First-principles data

Calculations on triclinic Mn2FeWO6 (space group P1) with r2SCAN+U yield an average volume per atom of 11.4 Å³/atom. With DD-RSH-CAM, we obtain for In_Zn in 8H-ZnS (space group P6_3mc) (2b site (1/3, 2/3, 0.75)) (remark: further charges may be stable) a (+/-) thermodynamic transition level above the valence band edge of 3.66 eV and a (+/-) thermodynamic transition level below the conduction band edge of 0.44 eV. With r2SCAN meta-GGA, we obtain for tetragonal Y2Pt3GaSn4 (space group P-4m2) an Y 4d PDOS per atom integrated over occupied states of 2.0, an occupied Y 4d band centre relative to E_F of -2.48 eV, a Pt 5d PDOS per atom integrated over occupied states of 9.1, an occupied Pt 5d band centre relative to E_F of -3.75 eV, a Ga 4s PDOS per atom integrated over occupied states of 1.1 and an occupied Ga 4s band centre relative to E_F of -7.28 eV. With r2SCAN with HSE06 band edges, we obtain for Ga_Ge in monoclinic Ge(SeO3)2 (space group P2_1/c) an E_ZPL (electron capture, initial charge 0) of 4.45 eV, a relaxation energy for electron capture in charge state 0 of 1.03 eV, an average phonon energy for electron capture in charge state 0 of 66 meV, a lower bound on the electron–phonon coupling strength (Huang–Rhys S) for electron capture at defect charge 0 of 15.7, a classical activation energy for non-radiative electron capture by a centre of charge 0 of 2.85 eV and a PL peak position for radiative electron capture by the 0 charge state of 3.42 eV. Calculations on monoclinic Ni6Rh2Pt (space group C2/m) with r2SCAN meta-GGA yield an average net Bader charge per Ni atom of 0.16 e, an average net Bader charge per Rh atom of -0.20 e and an average net Bader charge per Pt atom of -0.56 e. With r2SCAN meta-GGA, we obtain for Si3Te5Se (space group P21/c) a magnetization M of 0.00 Bohr magnetons per atom. Calculations on V_O in glassy O-Y (40 at.% Y, balance O) with HSE06 hybrid DFT (remark: this method failed its lab check; a learned potential made the glass) yield a standard deviation of the (+2/+1) charge transition level above the VBM across sites of 0.45 eV and a standard deviation of the (-1/-2) charge transition level above the VBM across sites of 0.13 eV. Calculations on tetragonal Y2CoZn (space group P4/mmm) with r2SCAN meta-GGA yield an average imaginary part of the interband relative permittivity (800–2500 nm) of 28. With r2SCAN+rVV10, we obtain for Rb2CoCrSe4 (space group Fddd) a formation energy relative to the convex hull of 43 meV/atom, a cohesive energy of the solid of 3.54 eV per atom and a density ρ of 4.35 g/cm^3. Calculations on Heusler FeCo2Ge (space group Fm-3m) (+2.4% [110] uniaxial strain) with DFT-LDA yield a magnetization M of 1.19 Bohr magnetons per atom. Measurements on unstrained FeCo2Ge (full-Heusler, Fm-3m) find a saturation moment per atom of 1.385 μB. With r2SCAN meta-GGA, we obtain for CaBi4O9 (space group P2/c) an average net Bader charge per Ca atom of 1.63 e, an average net Bader charge per Bi atom of 2.27 e and an average net Bader charge per O atom of -1.19 e. Calculations on Ni3Si (space group Pm-3m) with r2SCAN+rVV10 yield a magnetization M of 0.00 Bohr magnetons per atom. Calculations on orthorhombic NaMoO2(AsO4) (space group Pca2_1) with r2SCAN meta-GGA yield an average Bader volume of Na of 9.3 Å³, an average Bader volume of Mo of 9.0 Å³, an average Bader volume of As of 7.6 Å³ and an average Bader volume of O of 16.0 Å³. Calculations on monoclinic Y2Rh2Zn3 (space group C2/m) with r2SCAN meta-GGA yield an E_f of -0.67 eV per atom. Calculations on ScMnC2 (space group Amm2) (double counting: fixed, bands: r2scan, kelvin: 600) with r2SCAN+DMFT at 600 K with a fixed double counting, paramagnetic yield a DMFT bandgap E_g in the PM phase of 0.0 eV, a maximum single-axis long-lived local moment of the paramagnetic phase from DMFT of 0.90 Bohr magnetons and a max. local √⟨m_z²⟩ (DMFT) of 2.11 Bohr magnetons. Calculations on BaSrAg2Bi2 (space group P-3m1) with r2SCAN+rVV10 (remark: metallic, and in good metals electrons carry most of the heat) yield a B/G of 1.56, a P-wave velocity V_P of 3.19 km/s, a sound velocity v_T (shear mode) of 1.87 km/s, an average elastic wave velocity v_m of 2.08 km/s, a T_D of 197 K and a minimum lattice thermal conductivity κ_min of 0.39 W/m·K. Calculations on tetragonal Ti5MoCo4 (space group P4/mmm) (+2.25% (001) biaxial strain, out-of-plane dimension fixed) with GGA-PBEsol yield a density of states within about 0.2 eV of the Fermi energy of 1.043 states/eV per atom, an E_strain of 16.18 meV/atom and an average in-plane stress (tensile positive) of 9.044 GPa. Calculations on MgFe3Cr8O16 (space group P-4m2) with r2SCAN+U yield a Mg root mean square displacement (1D RMSD) at 0 K of 0.048 angstrom, a Fe root mean square displacement (1D RMSD) at 0 K of 0.044 angstrom, a Cr root mean square displacement (1D RMSD) at 0 K of 0.036 angstrom and an O root mean square displacement (1D RMSD) at 0 K of 0.050 angstrom. With r2SCAN meta-GGA, we obtain for Li2BaSiO4 (space group P63cm) an ω_max of 988 1/cm, a highest Γ-point LO phonon wavenumber of 988 1/cm, a mean vibrational frequency of 418 1/cm, a first-moment Debye temperature of 803 K, a width of the widest forbidden frequency range between phonon bands of 138 1/cm and an energy of zero-point lattice vibrations of 77.8 meV/atom. With r2SCAN+rVV10, we obtain for monoclinic ReF5 (space group C2/c) an electron m* (∥ a) of 9.8 mₑ and a b-axis electron effective mass of 15 mₑ. Calculations on 2H-LiNbS2 (space group P63/mmc) (at 300 K) with r2SCAN meta-GGA yield a wavenumber below which vibrational modes carry 50% of the heat current of 132 1/cm and a wavenumber below which vibrational modes carry 90% of the heat current of 175 1/cm. With r2SCAN+U, we obtain for LaCuO3 (space group Ibca) a magnetization M of 0.00 Bohr magnetons per atom. Calculations on trigonal KPbInBr6 (space group P-31c) with HSE06 hybrid DFT yield a calculated band gap of 3.69 eV. Calculations on trigonal SrAgAu2Ga2 (space group P-3m1) with r2SCAN meta-GGA yield a spectral position of the reflectivity minimum of 410 nm and a reflectance at the dip minimum of 50 %.